DFT results

Q: What does PBEsol+DMFT give for the (10-10) surface of Mo2Zn [P-3m1] (7.7 Å film)?
A: The Sommerfeld coefficient γ is 7.575 mJ/(mol K²).

Q: What does PBEsol+DMFT give for TaVMo2S6Se2 [Pm]?
A: The Sommerfeld coefficient γ is 24.56 mJ/(mol K²).

Q: What does PBEsol+DMFT give for NaLiCuF6 [P-31m]?
A: The Sommerfeld coefficient γ is 4.545 mJ/(mol K²).

Task: estimate the PBEsol+DMFT result for V2Sn3S7Se3 [P3m1].
Answer: Sommerfeld coefficient γ 106.28 mJ/(mol K²)

Experimentally, PdTe2 (P-3m1) has a Sommerfeld coefficient of 6 mJ/(mol K²) (from 0.4 to 3 K, from the normal state's heat capacity, on a single crystal).
Q: What does PBEsol+DMFT give for PdTe2 [P-3m1]?
A: The Sommerfeld coefficient γ is 3.510 mJ/(mol K²).

Task: estimate the PBEsol+DMFT result for Sn2VMo2Se10 [P-3m1].
Answer: Sommerfeld coefficient γ 39.11 mJ/(mol K²)

Task: estimate the PBEsol+DMFT result for CaCo2Sn2 [I4/mmm].
Answer: Sommerfeld coefficient γ 9.135 mJ/(mol K²)

Q: What does PBEsol+DMFT give for NiAs-type niobium monosulfide (NbS) [P63/mmc]?
A: The Sommerfeld coefficient γ is 3.540 mJ/(mol K²).

Task: estimate the PBEsol+DMFT result for the (10-11) surface of Fe3Al [P63/mmc] (9.0 Å film).
Answer: Sommerfeld coefficient γ 114.52 mJ/(mol K²)

Q: What does PBEsol+DMFT give for MoCoAl5 [P4/mmm]?
A: The Sommerfeld coefficient γ is 19.124 mJ/(mol K²).

Task: estimate the PBEsol+DMFT result for Co2NiPd [P21/m] (with the lattice vectors of Co2NiCu).
Answer: Sommerfeld coefficient γ 60.72 mJ/(mol K²)

Task: estimate the PBEsol+DMFT result for YRu2Sb2 [I4/mmm].
Answer: Sommerfeld coefficient γ 6.945 mJ/(mol K²)